Computed values

## Y2In3Ge3 [Pmmm, No. 47]
r²SCAN results
volume: 22.2 Å³/atom

## Y4AsSb2Se [P2/m, No. 10]
MS-PBEl results
volume: 27.1 Å³/atom

## pyrochlore indium germanate
HSE results
volume: 10.4 Å³/atom
observed: In2Ge2O7 (C2/m): volume = 12.73 Å³/atom (300 K, diffraction)

## La5Ir6In11 [Cmmm, No. 65]
r²SCAN results
volume: 23.2 Å³/atom

## Sr3SiO5 (tristrontium silicate) [P4/ncc, No. 130]
r²SCAN+rVV10 results
volume: 14.2 Å³/atom
observed: volume = 14.32 Å³/atom (diffraction)

## Ta8Sn [R-3, No. 148]
r²SCAN results
volume: 18.4 Å³/atom

## In4TeSeS2 [P1, No. 1]
rev-vdW-DF2 results
volume: 30.1 Å³/atom

## Mg2IrAu [P4/mmm, No. 123]
r²SCAN results
volume: 15.8 Å³/atom

## BaIrH5 [Pna21, No. 33]
r²SCAN results
volume: 11.6 Å³/atom

## Zr6AlGaSe2 [Amm2, No. 38]
r²SCAN+SOC results
volume: 21.3 Å³/atom

## Na2H2ClF3 [Pm, No. 6], +3% biaxial strain parallel to (001)
GGA-PBEsol results
volume: 15.0 Å³/atom

## TaMoSSe3 [P3m1, No. 156]
HSE06+D3(BJ) results
volume: 19.1 Å³/atom

## Cs2Ac2USe6 [C2/m]
r²SCAN+rVV10 results
volume: 39.4 Å³/atom

## EuAgP4O12 [P21/c, No. 14]
r²SCAN results
volume: 13.1 Å³/atom
observed: volume = 13.16 Å³/atom (298 K, diffraction)

## KCrBrCl2 [P4/mmm, No. 123]
r²SCAN+U+rVV10 results
volume: 25.3 Å³/atom

## Cd4ZnO5 [R3m], at 4 GPa
PBEsol+D3 results
volume: 14.5 Å³/atom